Computed values

Q: What does r²SCAN+rVV10 give for HoErCBr2 in P3m1?
A: The atomic volume is 23.0 Å³ per atom.

Q: What does DFT (r2SCAN) give for ScHf2Al3 in Imma?
A: The atomic volume is 18.8 Å³ per atom.

Q: What does PET-OMat-S (machine-learned potential) give for InAl2P3 in I-4m2 (+2% uniaxial deformation along [001])?
A: The atomic volume is 22.7 Å³ per atom.

Task: estimate the DFT (r2SCAN) result for CsCoC4O4 in I-4.
Answer: atomic volume 18.6 Å³ per atom

Task: estimate the r²SCAN+rVV10 result for RhVS4 in Cm.
Answer: atomic volume 17.6 Å³ per atom

Task: estimate the DFT (r2SCAN) result for La2FeCuC in P4/mmm.
Answer: atomic volume 21.1 Å³ per atom

Task: estimate the mBEEF result for Y4CGa2 in I4/mmm.
Answer: atomic volume 24.1 Å³ per atom

Task: estimate the DFT (r2SCAN) result for CdSc2O4 in Cmcm.
Answer: atomic volume 11.7 Å³ per atom

Task: estimate the DFT (LDA) result for Ti2S in P63/mmc.
Answer: atomic volume 15.1 Å³ per atom
As measured, Ti2S (Pnnm) has a volume of 14.72 Å³/atom (diffraction).

Q: What does SOGGA11 give for Cs2CaCd2Te4 in C2/m?
A: The atomic volume is 46.7 Å³ per atom.

Task: estimate the r²SCAN+U result for Li2Sr12Mn4Ru3O27 in P3.
Answer: atomic volume 13.3 Å³ per atom

Task: estimate the r²SCAN+U result for Li2Mn3(BO3)3 in P1.
Answer: atomic volume 10.2 Å³ per atom

Task: estimate the r²SCAN+rVV10 result for K8Hf4(O2)F22 in P-1.
Answer: atomic volume 14.1 Å³ per atom

Q: What does DFT (r2SCAN) give for Co2BeGe in Fm-3m?
A: The atomic volume is 10.1 Å³ per atom.

Task: estimate the TM result for TiIn4N5 in I-4m2.
Answer: atomic volume 15.0 Å³ per atom

Task: estimate the DFT-PBEsol result for C13H11Br2N2Sb in Cm (P = 8 GPa).
Answer: atomic volume 9.1 Å³ per atom
Experiment gives C13H11Br2N2Sb (Cm) at ambient pressure a volume of 12.23 Å³/atom (120 K, diffraction).